monoclinic CdN$_2$H$_6$F$_2$ (C2/m, monoclinic) by r2SCAN+rVV10 → electrons per atom (filled shells, F 2p) 5.8, band centre from the valence band top (filled shells, F 2p) -2.28 eV
GaAs0.9375P0.0625/Cd0.5625Mg0.4375S on Ge(110) by HSE06+SOC (remark: this method failed a lab check: barrier for electrons) → electron barrier from the first layer into the second -0.204 eV
Rb3Y2ScSe6 (C2/m) by r2SCAN+rVV10 shifted to the HSE06 gap → refractive index at 589 nm (perpendicular to the ab plane) 2.34, refractive index at 589 nm (along b) 2.50, refractive index at 589 nm (along a) 2.50
tetragonal SrO$_2$ (strontium dioxide) (I4/mmm, tetragonal), under 9 GPa by HSE06 → calculated smallest direct gap 4.532 eV, hole mass (harmonic mean over directions) 2.179 m_e
monoclinic PaY$_2$Cs$_2$S$_6$ (C2/m, monoclinic) by r2SCAN+rVV10 → magnetisation 0.034 T
triclinic C$_8$H$_{16}$CdCl$_4$N$_6$O$_2$ (P$\bar{1}$, triclinic) by r2SCAN+rVV10 → mean Bader charge (Cd) 1.19 e, mean Bader charge (C) 0.99 e, mean Bader charge (O) -1.23 e, mean Bader charge (N) -1.31 e, mean Bader charge (H) 0.25 e, mean Bader charge (Cl) -0.70 e
AlBP2 (P-4m2) by PET-OMat-S (machine-learned potential) → lowest optical phonon at the zone centre (negative if imaginary) 109.6 cm⁻¹
Cu3Co3S8 (R-3m) by r²SCAN → plasma frequency 2.42 eV, rms Fermi velocity 2.59 ×10⁵ m/s, resistivity times mean free path 22.2 ×10⁻¹⁶ Ω m², lowest plasma frequency 2.32 eV, highest plasma frequency 2.61 eV, resistivity times mean free path along best axis 19.8 ×10⁻¹⁶ Ω m²
tetragonal Sn$_2$Mg$_6$La (P4/mmm, tetragonal) by r²SCAN → absorption of a small sphere in water (400 to 700 nm) 13 μm²/μm³, absorption of a small sphere in water (700 to 1350 nm) 3.7 μm²/μm³
rhombohedral PtZnBa$_3$O$_6$ (R$\bar{3}$c, rhombohedral), substitutional K impurity at the Ba site (K$_\text{Ba}$) by HSE06 (remark: further charges may be stable) → transition level above valence band (0/-1) 0.41 eV, transition level below conduction band (0/-1) 3.90 eV
tetragonal Cu$_2$Sc (I4/mmm, tetragonal) by PET-OMat (a learned potential that was trained on PBE), at its own relaxed structure and not DFT's → volume 15.2 Å³ per atom
rhombohedral GaAl$_2$N$_3$ (R3, rhombohedral) by optB88-vdW → energy of formation -1.36 eV per atom
orthorhombic Ir$_5$Mn (Amm2, orthorhombic) by r²SCAN → log moment slope with log volume 1.25, hydrostatic bulk modulus 313 GPa
tetragonal Ag$_2$Se (disilver selenide) (P4/nmm, tetragonal) by r2SCAN+rVV10 → nearest neighbours (Ag–Se) 2.56 Å
LuCmSe3 (Cmcm) by r2SCAN+rVV10 → electron density of states mass 0.62 m_e, effective density of conduction states at 300 K 1.2e+19 per cm³, distance to the next conduction band of its spin 0.36 eV, hole mass 0.56 m_e, hole density of states mass 0.70 m_e, effective density of valence states at 300 K 1.5e+19 per cm³
TiNbGaC (P63mc) by SevenNet-0 (machine-learned potential) → bulk modulus 144 GPa
tetragonal AlIrRh$_2$ (I4/mmm, tetragonal) by r²SCAN → absorption of a small sphere in water (400 to 700 nm) 9.3 μm²/μm³, absorption of a small sphere in water (700 to 1350 nm) 2.9 μm²/μm³
tetragonal strontium molybdate(VI) by HSE06 → calculated band gap 5.25 eV
cubic FeRh (110) on top of cubic Cu$_3$VS$_4$ (110) by r2SCAN+rVV10 → shortest distance across 2.26 Å, interface dipole -0.737 eV
monoclinic U$_2$NaCs$_3$S$_6$ (C2/m, monoclinic) by r2SCAN+rVV10 → nearest neighbours (U–S) 2.72 Å, nearest neighbours (Na–S) 2.93 Å, nearest neighbours (Cs–S) 3.37 Å
triclinic K$_2$Zn(H$_2$P$_2$O$_7$)$_2$·2H$_2$O (P$\bar{1}$, triclinic) by r²SCAN → volume 11.5 Å³ per atom [measured: volume = 11.48 Å³/atom (292 K, diffraction)]
cubic PbSrCs$_2$F$_6$ (Fm$\bar{3}$m, cubic) by r²SCAN → mean Bader basin volume (Cs) 37.6 Å³, mean Bader basin volume (Sr) 16.5 Å³, mean Bader basin volume (Pb) 20.9 Å³, mean Bader basin volume (F) 18.1 Å³
orthorhombic AlPtSr (Pbcm, orthorhombic) by r²SCAN → bulk modulus 68 GPa
Fe2RuPt8 (C2/m) by r²SCAN → nearest neighbours (Fe–Pt) 2.66 Å, nearest neighbours (Ru–Pt) 2.73 Å
tetragonal VTaO$_5$ (P4/n, tetragonal), conduction-band electrons by HSE06+SOC → Seebeck coefficient at 300 K (doping 1e+18 per cm³) -566 μV/K, Seebeck coefficient at 300 K (doping 1e+19 per cm³) -369 μV/K, Seebeck coefficient at 300 K (doping 1e+20 per cm³) -184 μV/K, Seebeck coefficient at 300 K (doping 1e+21 per cm³) -50 μV/K
cubic PdMgTe (F$\bar{4}$3m, cubic) by PET-MAD-S 1.6 (machine-learned potential) → lowest optical phonon at the zone centre (negative if imaginary) 124.8 cm⁻¹
CaPd3Ti4O12 (Im-3) by r²SCAN → nearest neighbours (Ti–O) 1.98 Å, nearest neighbours (Pd–O) 2.04 Å, nearest neighbours (Ca–O) 2.58 Å
monoclinic InSc$_3$S$_6$ (C2/c, monoclinic) by r2SCAN+rVV10 → bulk modulus 59 GPa
rhombohedral Ga$_2$Al$_2$LuN$_5$ (R3m, rhombohedral) by DD-r2SCANH → calculated smallest direct gap 3.932 eV
behierite (tantalum orthoborate) by PBE0 → volume 8.8 Å³ per atom [measured: volume = 8.82 Å³/atom (diffraction)]
NiAs-type manganese monoselenide by r²SCAN → hole mass (in the ab plane) 0.32 m_e, hole mass (along c) 0.65 m_e
triclinic Na$_2$SVO$_4$F$_3$ (P$\bar{1}$, triclinic), neutral O vacancy (Vac$_\text{O}$) (site 4 of 4), 44 atoms per supercell by r²SCAN → mean outward shift of the defect site's first shell of neighbours -0.177 Å, largest shift of a host atom 0.204 Å